{"compound": "Zr₄AlN₅", "space_group": "R3̄m, #166", "method": "DFT (PBEsol)", "mean atomic volume [Å³/atom]": 11.2}
{"compound": "Mg₃HgZn₂S₂Se₄", "space_group": "P1, #1", "method": "DFT (r2SCAN)", "mean atomic volume [Å³/atom]": 24.3}
{"compound": "EuIr2Si2", "space_group": "I4/mmm", "method": "SevenNet-l3i5 (machine-learned potential)", "mean atomic volume [Å³/atom]": 17.5, "experiment": "volume = 16.78 Å³/atom (diffraction)"}
{"compound": "C49 TiSi₂", "space_group": "Cmcm, #63", "system": "(100) plane strained biaxially by -2%", "method": "DFT (r2SCAN)", "mean atomic volume [Å³/atom]": 13.8, "experiment": "unstrained TiSi2 (Fddd): volume = 14.14 Å³/atom (diffraction)"}
{"compound": "Cr₂SnBi₄", "space_group": "P3̄m1, #164", "method": "r²SCAN+rVV10", "mean atomic volume [Å³/atom]": 28.6}
{"compound": "V₅Se₄", "space_group": "I4/m, #87", "system": "uniaxially strained by +1.5% along [100]", "method": "DFT (PBEsol)", "mean atomic volume [Å³/atom]": 15.5}
{"compound": "ZrCdIn₂", "space_group": "P4/mmm, #123", "method": "hybrid DFT (HSE06)", "mean atomic volume [Å³/atom]": 21.6}
{"compound": "LiZrSe2", "space_group": "P-3m1", "method": "r²SCAN+SOC", "mean atomic volume [Å³/atom]": 20.2}